Task: estimate the r2SCAN result for RuIrS$_{4}$ (space group P2$_{1}$/c).
Answer: K$_{0}$ 179 GPa

Q: What does r2SCAN give for TiNiRhAl (space group F$\bar{4}$3m)?
A: The K$_{0}$ is 195 GPa.

Task: estimate the r2SCAN result for Sr$_{2}$Pt$_{7}$ZnP$_{3}$ (space group I$\bar{4}$m2).
Answer: K$_{0}$ 153 GPa

Q: What does r2SCAN give for YPd3Ga2 (space group P6/mmm)?
A: The K$_{0}$ is 135 GPa.

Q: What does PET-OMat-S (machine-learned potential) give for ScPd5Al4 (space group P4/mmm)?
A: The K$_{0}$ is 137 GPa.

Task: estimate the r2SCAN result for Y$_{2}$PdZn (space group P4/mmm).
Answer: K$_{0}$ 79 GPa

Q: What does PBEsol give for L12 NbRu$_{3}$?
A: The K$_{0}$ is 296 GPa.

Task: estimate the r2SCAN result for Sr$_{2}$IrZn$_{2}$ (space group C2/m).
Answer: K$_{0}$ 43 GPa

Task: estimate the rigid-ion Morse (force field) result for Sc$_{2}$SnO$_{5}$ (space group Cmc2$_{1}$).
Answer: K$_{0}$ 153 GPa

Task: estimate the PBEsol result for Ca$_{3}$SnSe$_{4}$ (space group Pm$\bar{3}$m).
Answer: K$_{0}$ 52 GPa

Task: estimate the r2SCAN result for NbMoPd$_{4}$ (space group Pmmm).
Answer: K$_{0}$ 226 GPa

Q: What does r2SCAN give for gadolinium oxyselenide (Gd$_{2}$O$_{2}$Se) (space group P$\bar{3}$m1)?
A: The K$_{0}$ is 113 GPa.

Task: estimate the MACE-MPA-0 (machine-learned potential) result for CuAlSiTe$_{4}$ (space group I$\bar{4}$).
Answer: K$_{0}$ 33 GPa

Q: What does r2SCAN give for HfMnSi (space group Pnma)?
A: The K$_{0}$ is 138 GPa.

Q: What does r2SCAN+U give for NiMnO$_{2}$F$_{2}$ (space group P2/c)?
A: The K$_{0}$ is 155 GPa.

Q: What does r2SCAN give for Sr$_{3}$MgAu$_{3}$ (space group C2/m)?
A: The K$_{0}$ is 40 GPa.

Task: estimate the PBEsol result for ordered In$_{0.75}$Ga$_{0.25}$Sb (space group Amm2).
Answer: K$_{0}$ 44 GPa

Q: What does PET-MAD-S 1.6 (machine-learned potential) give for Li$_{2}$HgSiSSe$_{3}$ (space group Cm)?
A: The K$_{0}$ is 38 GPa.

Task: estimate the PBEsol result for K$_{2}$BaGaTaN$_{4}$ (space group Pnna).
Answer: K$_{0}$ 57 GPa

Q: What does LAK give for beta-magnesium silicide?
A: The K$_{0}$ is 62 GPa.
In the lab, Mg2Si (Fm-3m) shows a bulk modulus of 55 GPa.

Task: estimate the r2SCAN result for CoAl$_{3}$ (space group Cmcm).
Answer: K$_{0}$ 127 GPa

Q: What does r2SCAN+rVV10 give for copper zinc silicon sulfide (Cu$_{2}$ZnSiS$_{4}$) (space group Pmn2$_{1}$)?
A: The K$_{0}$ is 90 GPa.

Q: What does r2SCAN give for La$_{3}$Ir$_{2}$CuIn$_{3}$ (space group P$\bar{6}$2m)?
A: The K$_{0}$ is 90 GPa.

Q: What does r2SCAN give for HoRuGa$_{3}$ (space group Pm$\bar{3}$m)?
A: The K$_{0}$ is 124 GPa.